We ran DFT-PBEsol on tetragonal Cs₃MnO₄ (I4̄2m) and found that its magnetic moment is 0.25 μ_B/atom.

We ran DFT-PBEsol on rhombohedral Lu₅N₄Y (R3̄m) (remark: the magnetic order is undecided) and found that its magnetic moment is 0.09 μ_B/atom.

We ran DFT (r2SCAN) on ScAg5 (P-62m) and found that its magnetic moment is 0.00 μ_B/atom.

When orthorhombic AsCaPd₂ (Pnma) is calculated with DFT (r2SCAN), the magnetic moment is 0.00 μ_B/atom.

When hexagonal AsHf₆MnP (P6̄) ((101̄0)-layered antiferromagnetic order) is calculated with DFT-PBEsol (remark: doubtful), the magnetic moment is 0.00 μ_B/atom.

When tetragonal BBeGaSe₄ (I4̄) is calculated with r2SCAN+rVV10, the magnetic moment is 0.00 μ_B/atom.

When orthorhombic CoLa₃O₆ (Cmc2₁) is calculated with r2SCAN+U, the magnetic moment is 0.40 μ_B/atom.

We ran r2SCAN+rVV10 on cubic PbSn₃Te₄ (Pm3̄m) and found that its magnetic moment is 0.00 μ_B/atom.

We ran r2SCAN+U on orthorhombic CoFeO₈Sr₄ (Cmmm) and found that its magnetic moment is 0.50 μ_B/atom.

We ran DFT-PBEsol on the (010) orthorhombic Fe₄MnNi surface (Amm2) (5.7 Å thin film) and found that its magnetic moment is 2.16 μ_B/atom.

When monoclinic MoNa₂O₆U (P2₁/c) is calculated with r2SCAN+U, the magnetic moment is 0.20 μ_B/atom.

We ran DFT-PBEsol on cubic AlAuNi₂ (F4̄3m) (lattice parameters set to Ni₂AuSn values) and found that its magnetic moment is 0.00 μ_B/atom.

We ran r2SCAN+U+rVV10 on trigonal AgCl₆CrSn (P312) and found that its magnetic moment is 0.00 μ_B/atom.

We ran r2SCAN+rVV10 on hexagonal CrSe₄V (P6̄m2) and found that its magnetic moment is 0.17 μ_B/atom.

When SnV2S5Te (P3m1) (on the lattice of SnMo2S5Te) is calculated with r2SCAN+D3(BJ), the magnetic moment is 0.22 μ_B/atom.

When Ca2NiN2 (I4/mmm) is calculated with DFT (r2SCAN), the magnetic moment is 0.00 μ_B/atom.

When Y2MnIr3 (R-3m) is calculated with DFT (r2SCAN), the magnetic moment is 0.52 μ_B/atom.

We ran r2SCAN+U on 6H-MnO₃Sr and found that its magnetic moment is 0.00 μ_B/atom.

When BaO3Ru (3C cubic perovskite, Pm-3m) is measured, the saturation moment per atom is 0.16 μB. We ran DFT (r2SCAN) on four-layer hexagonal BaO₃Ru and found that its magnetic moment is 0.00 μ_B/atom.

We ran DFT (r2SCAN) on tetragonal Fe₄PtRh₅ (P4/mmm) and found that its magnetic moment is 1.92 μ_B/atom.

When LuNi2B2C (I4/mmm) is calculated with DFT (r2SCAN), the magnetic moment is 0.00 μ_B/atom.

When cubic H₁₂Pd₄Sr₃ (Im3̄m) is calculated with DFT (r2SCAN), the magnetic moment is 0.00 μ_B/atom.

We ran r2SCAN+U on rhombohedral Mg₅Ni₃O₈ (R3̄m) and found that its magnetic moment is 0.00 μ_B/atom.

When orthorhombic Ir₅Nb₂V (Amm2) is calculated with DFT (r2SCAN), the magnetic moment is 0.25 μ_B/atom.

We ran vdW-DF-C09 on trigonal Fe₂MgO₉Sr₃ (P3̄m1) ((0001) in-plane biaxial strain of -4.5%) and found that its magnetic moment is 0.00 μ_B/atom.

We ran DFT (r2SCAN) on monoclinic Fe₂Sb₃Te (Pm) and found that its magnetic moment is 0.01 μ_B/atom.

We ran DFT (r2SCAN) on hexagonal C₂PbZr₃ (P6₃/mmc) and found that its magnetic moment is 0.00 μ_B/atom.

We ran DFT (r2SCAN) on orthorhombic GeO₃Zn₂ (Pma2) and found that its magnetic moment is 0.00 μ_B/atom.

When trigonal As₂O₆Pb (P3̄1m) is calculated with hybrid DFT (HSE06), the magnetic moment is 0.00 μ_B/atom.

When tetragonal InScTe₂ (I4/mcm) is calculated with r2SCAN+rVV10, the magnetic moment is 0.00 μ_B/atom.

We ran DFT (r2SCAN) on Sr15SnW8O40 (P1) and found that its magnetic moment is 0.00 μ_B/atom.

When orthorhombic perovskite GaGdO₃ is calculated with DFT (r2SCAN), the magnetic moment is 0.00 μ_B/atom.